Ba3FeO7Sb (No. 107) by r²SCAN+U → calculated direct band gap 1.97 eV
F3InSn (No. 19) by DFT-HSE06 → calculated energy gap 2.74 eV
anti-CdI2-type tantalum hemicarbide, (0001) biaxial strain, ε = -3.6% by DFT-r2SCAN → min. optical phonon freq. at Γ (imag. as negative) 130.3 cm-1, ρab (phonon-limited, 300 K) 12.68 micro-ohm cm, 300 K lattice-scattering resistivity along c 13.06 micro-ohm cm, electron-phonon interaction constant lambda 0.185, electronic mean free path at T = 300 K 19.03 nm; vs measured: unstrained Ta2C (P-3m1): resistivity = 49 μΩ cm (293 K)
potassium triborate (No. 19) by r²SCAN+rVV10 → magnetization M 0.00 μ_B/atom
magnesium-doped CuScO2 with a dopant concentration of 10^20.63 cm⁻³, annealed at 775 °C after growth at 1100 °C, an anion share of 0.53, a copper share of 1 and a hydrogen partial pressure of 10^−2 bar by r²SCAN (remark: hydrogen from H2 or its compound with the anion, whichever gives it the lower chemical potential) → acceptor ionization energy EA 0.256 eV
wurtzite-stannite copper cadmium germanium sulfide by DFT-r2SCAN → magnetization M 0.00 μ_B/atom
KPZn (No. 187) by SCAN → mean atomic volume 24.0 Å³/atom; vs measured: KPZn (P63/mmc): volume = 24.48 Å³/atom (diffraction)
SrPbPBr, sheet by DFT-PBEsol (remark: doubtful) → ionization energy 6.12 eV
double perovskite Ba2InO6Sb by DFT-r2SCAN (remark: without LO-TO splitting) → highest optical phonon frequency at Γ 750 cm-1
GaLiN4Si2 (No. 7) by r²SCAN+rVV10 → mass per unit volume 3.98 g cm⁻³, energy above the lowest-energy combination of other phases 0 meV/atom, cohesive energy Ec 5.39 eV/atom
Li2CoBr4 (Cmmm) by r²SCAN+rVV10 → magnetization M 0.43 μ_B/atom
B2Co4MnSi (No. 140) by DFT-r2SCAN → mass per unit volume 7.33 g cm⁻³, energy above the lowest-energy combination of other phases 110 meV/atom, cohesive energy Ec 5.18 eV/atom, DOS(EF) 0.33 per eV per atom